First-principles data

NiAuAg₂ in #160
functional: DFT-HSE06
lowest zone-center optical phonon frequency (negative if imaginary): 38.22 cm⁻¹

NaSrPaZrO₆ in #4
functional: DFT-HSE06
calculated electronic band gap: 5.42 eV

orthorhombic inverse perovskite Sr₃SiO, point defect P_O, P doping level: 12.5%
functional: r²SCAN+rVV10
calculated largest gap near E_F: 0.720 eV
calculated ε(lowest unoccupied) − ε(highest occupied): 0.000 eV
measured: undoped Sr3SiO (Pnma): band gap = 0.84 eV (powder, diffuse reflectance)

InB6As7 in R3
functional: DFT-r2SCAN
bulk modulus: 120 GPa

V₂Fe₂Au in #127
functional: r²SCAN with spin–orbit coupling
orbital contribution to the V magnetic moment with spins oriented along the c axis: -0.025 μ_B
vanadium orbital moment m_orb for S ∥ a: -0.024 μ_B

NaNi(CO₃)₂ in #148
functional: DFT-HSE06
calculated spin-resolved band gap (one channel): 5.47 eV

HgCd₃Te₄ in #215, point defect Te_Hg
functional: DD-RSH-CAM
remark: further charges may be stable
E(2+/+) - E_VBM: 0.27 eV
E_CBM - E(2+/+): 1.17 eV
E(+/0) - E_VBM: 0.49 eV
donor ionization energy (+/0): 0.95 eV
E(0/2−) - E_VBM: 1.44 eV
E_CBM - E(0/2−): 0.00 eV

MgTiCuZn in #216, under 20 GPa pressure
functional: DFT-r2SCAN
calculated electronic band gap: 0.00 eV